| Crystal | Symmetry | System | experiment | Functional | Remark | Maximum zone-center phonon frequency (no LO-TO splitting) [cm-1] |
|---|---|---|---|---|---|---|
| FeSi2 (iron disilicide) | P4/mmm, No. 123 | uniaxially strained by +1% along [001] | - | rVV10 | without LO-TO splitting | 513 |
| MgZnRhO4 | Imma, No. 74 | - | - | DFT-r2SCAN | has imaginary modes; without LO-TO splitting | 657 |
| Rb2CaMgF6 | Fm-3m, No. 225 | - | - | SevenNet-0+D3(BJ) (machine-learned potential) | without LO-TO splitting | 466 |
| YZrZnCd | I4/mmm, No. 139 | - | - | DFT-PBEsol | without LO-TO splitting | 193 |
| Hf3ZrCN3 | Pmmm, No. 47 | - | - | DFT-HSE06 | without LO-TO splitting | 618 |
| Zr8W | I4/mmm, No. 139 | - | - | PET-OMAD-S (machine-learned potential) | without LO-TO splitting | 176 |
| ScNiAl2 | Cmcm, No. 63 | - | - | DFT-r2SCAN | without LO-TO splitting | 380 |
| Ba(O2)3 | C2/c, No. 15 | - | - | DFT-r2SCAN | without LO-TO splitting | 1388 |
| CoPt3Ni4 | P4/mmm | - | - | MACE-MPA-0 (machine-learned potential) | without LO-TO splitting | 235 |
| GeTeSe | P21/m | - | - | r2SCAN+rVV10 | without LO-TO splitting | 230 |
| 2H-TaS2 | P63/mmc | +3% uniaxial strain along [11-20] | unstrained TaS2 (2H, P63/mmc): highest zone-centre phonon 404 cm⁻¹ (single crystal, 300 K, Raman spectroscopy) | BEEF-vdW | without LO-TO splitting | 384 |
| ZnMnP2O7 | P21/c, No. 14 | - | - | r2SCAN+U | without LO-TO splitting | 1224 |
| In4GeS4 | Pa-3, No. 205 | - | - | DFT-r2SCAN | without LO-TO splitting | 328 |
| SrGeO3 (strontium germanate) | P212121, No. 19 | - | - | DFT-r2SCAN | without LO-TO splitting | 814 |
| ZrFeRhGa | F-43m, No. 216 | biaxial ε_∥ = +0.75%, (001) plane | - | MACE-MPA-0 (machine-learned potential) | without LO-TO splitting | 199 |
| RbYIn2I6 | R3, No. 146 | - | - | DFT-PBEsol | without LO-TO splitting | 155 |
| CaScGaS4 | Imma | - | - | DFT-r2SCAN | without LO-TO splitting | 377 |
| Mo2Si3C5 | R3m, No. 160 | - | - | DFT-r2SCAN | without LO-TO splitting | 846 |
| SrCa2Sb2 | P-3m1, No. 164 | - | - | PET-OMat-S+D3(BJ) (machine-learned potential) | without LO-TO splitting | 193 |
| InGa3Te2S2 | P3m1 | at 6 GPa | - | rVV10 | without LO-TO splitting | 314 |
| Zr3VP4 | P3m1 | - | - | DFT-r2SCAN | without LO-TO splitting | 389 |
| GeCu2O4 | Fddd, No. 70 | biaxial ε_∥ = -1%, (110) plane | - | DFT-r2SCAN | without LO-TO splitting | 782 |
| Sc2Ge2O7 (scandium pyrogermanate) | P43212, No. 96 | - | - | DFT-r2SCAN | without LO-TO splitting | 935 |
| Y2Pt2O7 | Fd-3m | - | - | DFT-r2SCAN | without LO-TO splitting | 689 |